Computed values

DFT (r2SCAN) gives orthorhombic MnRh2 [Pnma, #62] an atomic volume of 13.7 Å^3/atom.
DFT (r2SCAN) predicts that cristobalite-type BAsO4 has an atomic volume of 11.5 Å^3/atom. As measured, it has a volume of 11.26 Å³/atom (diffraction).
r²SCAN+rVV10 gives monoclinic Li3BN2 [C2/c, #15] an atomic volume of 9.2 Å^3/atom. In the lab, Li3BN2 (P42/mnm) shows a volume of 9.45 Å³/atom (diffraction).
DFT (LDA) predicts that TiWRuC [P63mc] has an atomic volume of 12.2 Å^3/atom.
DFT (LDA) gives trigonal AuAg2In [P-3m1, #164] an atomic volume of 17.4 Å^3/atom.
DFT (r2SCAN) gives vacancy-ordered double perovskite Rb2PdBr6 an atomic volume of 32.1 Å^3/atom. Measurements on it find a volume of 27.94 Å³/atom (diffraction).
DFT (PBEsol) predicts that cubic ZrCoP [F-43m, #216] has an atomic volume of 14.9 Å^3/atom.
DFT (r2SCAN) predicts that orthorhombic LiBC3 [Pmm2, #25] has an atomic volume of 8.6 Å^3/atom.
DFT (r2SCAN) predicts that ZrPdSi [F-43m] has an atomic volume of 18.7 Å^3/atom.
r²SCAN+rVV10 predicts that orthorhombic TlAl2F7 [Cmcm, #63] has an atomic volume of 13.2 Å^3/atom.
DFT (PBEsol) gives trigonal ordered Sc0.5Al0.5N [P3m1, #156] an atomic volume of 12.2 Å^3/atom.
GFN1-xTB (tight binding) predicts that w-BN (at 4 GPa) has an atomic volume of 5.8 Å^3/atom. When BN (F-43m) at ambient pressure is measured, the volume is 5.91 Å³/atom (diffraction).
DFT (r2SCAN) predicts that cubic Mn8Zn5Al3 [Pm-3m, #221] has an atomic volume of 14.2 Å^3/atom.
AM05 predicts that chalcopyrite-type LiPN2 (+2% uniaxial strain along [100]) has an atomic volume of 9.4 Å^3/atom. Experimentally, unstrained LiPN2 (I-42d) has a volume of 9.31 Å³/atom (diffraction).
r²SCAN+rVV10 gives tetragonal LiTiF4 [I41md, #109] an atomic volume of 11.1 Å^3/atom.
PET-OMAD-S (machine-learned potential) predicts that GaBPSb [P3m1] (+2% biaxial strain in the (0001) plane) has an atomic volume of 19.6 Å^3/atom.
DFT (r2SCAN) predicts that hexagonal BaZn2 [P6/mmm, #191] has an atomic volume of 28.2 Å^3/atom.
r²SCAN+rVV10 gives hexagonal InTaSe2 [P-6m2, #187] an atomic volume of 23.4 Å^3/atom.
r²SCAN+rVV10 predicts that tetragonal RbLiSiP2 [P4222, #93] has an atomic volume of 22.6 Å^3/atom.
vdW-DF3-opt2 predicts that tetragonal LaMgO [P4/nmm, #129] has an atomic volume of 18.9 Å^3/atom.
DFT (PBEsol) predicts that tetragonal CdZn2S2Se [I-4m2, #119] has an atomic volume of 22.1 Å^3/atom.
DFT (PBE) gives cubic Ti [Fm-3m, #225] an atomic volume of 17.4 Å^3/atom. Measurements on Ti (P63/mmc) find a volume of 17.66 Å³/atom (diffraction).
DFT (r2SCAN) gives cubic TlCaCl3 [Pm-3m, #221] an atomic volume of 30.4 Å^3/atom.
r²SCAN+U gives tetragonal Ra2VSi2O7Cl [P4bm, #100] an atomic volume of 15.8 Å^3/atom.
r²SCAN+rVV10 gives BaPd2SbAs [I4mm] an atomic volume of 22.7 Å^3/atom.
PET-MAD-S 1.6 (machine-learned potential) predicts that B2 ScAg (at 7.5 GPa) has an atomic volume of 18.5 Å^3/atom. Experiment gives ScAg (Pm-3m) at ambient pressure a volume of 19.86 Å³/atom (diffraction).
DFT (PBE) predicts that monoclinic Li2TaNbO6 [C2, #5] (-1.5% biaxial strain in the (001) plane) has an atomic volume of 12.1 Å^3/atom.
DFT (LDA) predicts that cubic In4SbN3 [P-43m, #215] has an atomic volume of 18.7 Å^3/atom.
optB88-vdW predicts that zinc blende SiC (-0.8% uniaxial strain along [110]) has an atomic volume of 10.4 Å^3/atom. When unstrained SiC (F-43m) is measured, the volume is 10.35 Å³/atom (diffraction).
DFT (PBEsol) predicts that γ-MoC has an atomic volume of 10.2 Å^3/atom.
DFT (r2SCAN) gives monoclinic Y3Sc2Ge3 [Cm, #8] an atomic volume of 23.1 Å^3/atom.
r²SCAN+U+rVV10 gives triclinic FeTiI4 [P-1, #2] an atomic volume of 33.3 Å^3/atom.